When Cd8Mg2SeSTe8 (P1) is calculated with r2SCAN, the V/N is 33.1 Å³ per atom.

We ran r2SCAN on Zr4Ni3Rh (Pmm2) and found that its V/N is 17.0 Å³ per atom.

We ran r2SCAN+rVV10 on Mn2GaGe (I4mm) and found that its V/N is 15.6 Å³ per atom.

We ran PBEsol on Yb6LuScO2 (Fm-3m) and found that its V/N is 22.2 Å³ per atom.

When Ni3AgCu2 (P3m1) is calculated with PBEsol, the V/N is 11.8 Å³ per atom.

We ran PBEsol on Sr2ZnNAs (P2_1/m) and found that its V/N is 22.0 Å³ per atom.

We ran r2SCAN on Ti2Nb2B3 (R-3m) and found that its V/N is 13.1 Å³ per atom.

We ran r2SCAN on Cu2ScAlSe4 (I-42m) and found that its V/N is 22.9 Å³ per atom.

When TaSi5CGe5 (P3m1) is calculated with MS0, the V/N is 19.7 Å³ per atom.

We ran HSE06 on BeHg2Se2Te (P3m1) and found that its V/N is 26.9 Å³ per atom.

Experiment gives CsO4I (Pnma) a volume of 21.20 Å³/atom (diffraction). When CsO4I (I4_1/amd) is calculated with PBEsol, the V/N is 22.0 Å³ per atom.

We ran BLYP on TaAu (P4/mmm) and found that its V/N is 18.6 Å³ per atom.

In experiments on CuAsSe (Pbcn), the volume is 21.29 Å³/atom (diffraction). When CuAsSe (P-3m1) is calculated with r2SCAN, the V/N is 21.5 Å³ per atom.

When CaIrGa6 (P4/mmm) is calculated with r2SCAN, the V/N is 18.6 Å³ per atom.

We ran PET-OMat-S (machine-learned potential) on Ti2TaAl (P4/mmm) and found that its V/N is 17.1 Å³ per atom.

When MgNH (P6/m) is measured, the volume is 11.87 Å³/atom (300 K, diffraction). We ran r2SCAN on MgNH (P4/nmm) (no spin) and found that its V/N is 11.3 Å³ per atom.